Simulation summary

compound	space group	case	functional	remark	result	experiment
cubic O$_7$Si$_2$V$_2$	Fd$\bar{3}$m, #227	-	r²SCAN+rVV10	-	shear modulus 181 GPa; Young's modulus 450 GPa	-
trigonal CdMg$_2$O$_3$	P$\bar{3}$m1, #164	electron carriers	HSE06 + spin-orbit coupling	-	S at carrier concentration 1e+18 cm⁻³ and T = 900 K -495 uV/K; S at carrier concentration 1e+19 cm⁻³ and T = 900 K -299 uV/K; S at carrier concentration 1e+20 cm⁻³ and T = 900 K -126 uV/K	-
NbAtCl3	Immm	-	r²SCAN+rVV10	-	effective mass of electrons 3.20 m_e	-
monoclinic AlBeF$_5$	C2/c, #15	-	DD-r²SCANH	-	theoretical band gap E$_g$ 15.19 eV	-
orthorhombic C$_2$CuN$_3$	Cmcm, #63	-	r²SCAN+rVV10	-	crystallographic density D$_x$ 2.83 g/cm^3	-
tetragonal AlCuNi$_4$P	P4/mmm, #123	-	rVV10	-	DOS near E$_F$ (about ±0.2 eV) 0.517 states/eV per atom	-
orthorhombic BiO$_3$Y	Pnma, #62	substitutional fluorine on the oxygen site, Wyckoff 8d, x = 0.18, y = 0.57, z = 0.66	r²SCAN with HSE06 band edges	-	(+1/0) thermodynamic transition level above the valence band edge 2.82 eV; (+1/0) thermodynamic transition level below the conduction band edge 1.12 eV; (0/-1) thermodynamic transition level above the valence band edge 2.85 eV; (0/-1) thermodynamic transition level below the conduction band edge 1.09 eV	-
Eu3S4	I-43d	-	r2SCAN meta-GGA	-	degree of spin polarization of the current 100 %	-
tetragonal GaHfRh$_4$Zn$_2$	P4/mmm, #123	-	r2SCAN meta-GGA	-	product of resistivity and electron mean free path along the least favourable axis 24.3 ×10⁻¹⁶ Ω m²	-
orthorhombic BaBr$_6$CdSr	Imm2, #44	-	PET-MAD-S 1.6 (machine-learned potential)	-	formation energy per atom -2.02 eV atom⁻¹	-
Pd9CuSn2	P4/mmm	-	r2SCAN meta-GGA	-	interband imaginary permittivity ε″ at 0.5 eV 90; interband imaginary permittivity ε″ at 0.75 eV 42; interband imaginary permittivity ε″ at 1 eV 36; interband imaginary permittivity ε″ at 1.25 eV 41; interband imaginary permittivity ε″ at 1.5 eV 38; interband imaginary permittivity ε″ at 2 eV 23	-
monoclinic BaNpRb$_2$Te$_4$	P2/m, #10	-	r²SCAN+rVV10	-	energy offset ΔE to the next same-spin valence band 0.11 eV	-
monoclinic Bi$_2$MgO$_4$	C2/m, #12	substitutional tin on the bismuth site, in the growth regime where the defect forms most readily	r²SCAN with HSE06 band edges	-	formation energy (E$_F$ = E$_g$/2) 1.23 eV	-
cubic Cs$_2$H$_6$Pt (110)	Fm$\bar{3}$m, #225	terminated by 2 H, with Cs$_2$PtH$_2$ beneath	r2SCAN meta-GGA	-	height of occupied surface states above the valence-band maximum (VBM) 0.29 eV; isotropic part of the surface stress tensor (positive for tension) 0.1 N/m	-
hexagonal In$_3$Mg$_3$NiPd$_2$	P$\bar{6}$2m, #189	-	r2SCAN meta-GGA	-	cell volume per atom 18.0 A^3/atom	-
rock salt BaTe	-	-	HSE06 hybrid DFT	-	K$_0$ 30 GPa	bulk modulus = 29.4 GPa
cubic GeNiPt	F$\bar{4}$3m, #216	with the lattice vectors of PdPtGe	SCAN	-	DOS near E$_F$ (about ±0.2 eV) 0.391 states/eV per atom; Fermi velocity averaged over the Fermi surface 6.659 10⁵ m/s; spin polarization around the Fermi energy 26.26 %; maximum spin magnetic moment on a single atom 0.425 μ_B	-
monoclinic OSc$_2$Se$_2$	C2/m, #12	-	r2SCAN meta-GGA	-	formation energy per atom -2.56 eV atom⁻¹	-
monoclinic GaNi$_2$SSe$_2$	Cc, #9	-	r2SCAN meta-GGA	without LO-TO splitting	ω$_{max}$(Γ) 370 cm-1	-
tetragonal InTi$_2$Zr$_2$	I4/mmm, #139	-	r2SCAN meta-GGA	-	hyperbolic bandwidth 0.00 eV; average interband ε₂ between 800 and 2500 nm 37	-
Cu2SbCl6	C2	-	r²SCAN+U+rVV10	-	formation energy per atom -0.78 eV atom⁻¹	-
half-Heusler TiPtGe	F-43m	+1.5% biaxial strain in the (110) plane	DSH+SOC	-	theoretical smallest direct gap 2.207 eV	-
triclinic AlAs$_2$Ga$_3$PSb	P1, #1	-	optB88-vdW	-	effective mass of electrons 0.03 m_e	-
Ti(0001) on Hf-ended SrHfO3(101) (orthorhombic perovskite structure)	-	-	r²SCAN+rVV10	this method failed a lab check: a work of adhesion's change between two substrates	work of separation W$_{sep}$ 2.20 J m-2; effective work of adhesion min(W$_{sep}$, 2γ_metal) 2.20 J m-2; wetting angle 95 deg	-
orthorhombic Ca$_3$Pt$_3$Zn	Cmcm, #63	-	r2SCAN meta-GGA	-	theoretical band gap E$_g$ 0.00 eV	-
ZrAuAl	Pnma	-	r2SCAN meta-GGA	-	formation energy per atom -0.69 eV atom⁻¹	-
orthorhombic CoCs$_2$S$_4$Ti	Fddd, #70	-	r²SCAN+rVV10	-	theoretical band gap E$_g$ 1.55 eV	-
orthorhombic F$_3$GaH$_3$N	Aem2, #39	-	r²SCAN+rVV10	-	magnitude of e²qQ/h at the N site 1.67 MHz; highest N NQR frequency 1.27 MHz	-
D03 Fe$_3$Si	-	substitutional rhodium on the iron site (next to 8 Fe), 1/24 substitution	HSE06 hybrid DFT	-	DOS near E$_F$ (about ±0.4 eV) 0.361 states/eV per atom; spin polarization around the Fermi energy -42.53 %; net spin magnetic moment per cell 62.7 μ_B; maximum spin magnetic moment on a single atom 3.149 μ_B	-
orthorhombic CoF$_5$K$_2$	Pmmm, #47	-	r²SCAN+U	-	formation energy per atom -2.66 eV atom⁻¹	-
cubic CdS$_4$Zn$_3$	P$\bar{4}$3m, #215	sulfur vacancy, in the growth regime where the defect forms most readily	r²SCAN with HSE06 band edges	further charges may be stable	formation energy (E$_F$ = E$_g$/2) 1.86 eV	-
tetragonal Br$_5$RbSn$_2$	I4/mcm, #140	tin vacancy, in the growth regime where the defect forms most readily	r²SCAN+rVV10 with HSE06 band edges	further charges may be stable	formation energy (E$_F$ = E$_g$/2) 0.54 eV	-